[DFT-HSE06] Pb₄Se₂STe (space group Cm, #8), +1% uniaxial strain along [001] (remark: without LO-TO splitting): maximum zone-center phonon frequency (no LO-TO splitting) = 169 cm-1
[DFT-PBEsol] W₆RhNi (space group Pm3̄, #200) (remark: without LO-TO splitting): maximum zone-center phonon frequency (no LO-TO splitting) = 270 cm-1
[DFT-r2SCAN] CaCdZn₂S₄ (space group Amm2, #38), +0.75% uniaxial strain along [100] (remark: without LO-TO splitting): maximum zone-center phonon frequency (no LO-TO splitting) = 320 cm-1
[DFT-r2SCAN] SrHfV2O8 (space group C2/m) (remark: without LO-TO splitting): maximum zone-center phonon frequency (no LO-TO splitting) = 973 cm-1
[MACE-MPA-0 (machine-learned potential)] V5Mn4Cu (space group P4/mmm) (remark: without LO-TO splitting): maximum zone-center phonon frequency (no LO-TO splitting) = 307 cm-1
[DFT-PBEsol] Cs₂RbRhF₆ (space group R3̄, #148), +2.25% shear strain between [11-20] and [0001] (remark: without LO-TO splitting): maximum zone-center phonon frequency (no LO-TO splitting) = 535 cm-1
[SevenNet-l3i5 (machine-learned potential)] TiS2, sheet, +3% biaxial strain in its plane (remark: without LO-TO splitting): maximum zone-center phonon frequency (no LO-TO splitting) = 366 cm-1
[DFT-r2SCAN] Pb3Zn3V2TeO14 (space group P321) (remark: without LO-TO splitting): maximum zone-center phonon frequency (no LO-TO splitting) = 865 cm-1
[DFT-PBEsol] K₂HgSiSe₄ (space group I4̄2m, #121) (remark: without LO-TO splitting): maximum zone-center phonon frequency (no LO-TO splitting) = 390 cm-1
[Stillinger-Weber (force field)] Hg₂Zn₃Te₅ (space group I4̄m2, #119) (remark: without LO-TO splitting): maximum zone-center phonon frequency (no LO-TO splitting) = 273 cm-1
[PET-OMat-S (machine-learned potential)] Ni₅Ge (space group C2/m, #12) (remark: without LO-TO splitting): maximum zone-center phonon frequency (no LO-TO splitting) = 286 cm-1
[DFT (LDA)] ε-InSe (space group P-6m2), +2.4% uniaxial strain along [0001] (remark: without LO-TO splitting): maximum zone-center phonon frequency (no LO-TO splitting) = 231 cm-1; vs experiment: unstrained InSe (P-6m2): highest zone-centre phonon = 226 cm⁻¹ (Raman scattering)
[DFT-r2SCAN] Li₂HgSiO₄ (space group I4̄2m, #121) (remark: without LO-TO splitting): maximum zone-center phonon frequency (no LO-TO splitting) = 878 cm-1
[r²SCAN+U] K2Ni2(SO4)3 (space group P213) (remark: without LO-TO splitting): maximum zone-center phonon frequency (no LO-TO splitting) = 1240 cm-1
[DFT-PBEsol] SrPdSi (space group P6₃/mmc, #194) (remark: without LO-TO splitting): maximum zone-center phonon frequency (no LO-TO splitting) = 312 cm-1
[PET-MAD-S 1.6 (machine-learned potential)] LiZn2GaPb (space group I-4m2), on the lattice of LiZn2GaAl (remark: without LO-TO splitting): maximum zone-center phonon frequency (no LO-TO splitting) = 318 cm-1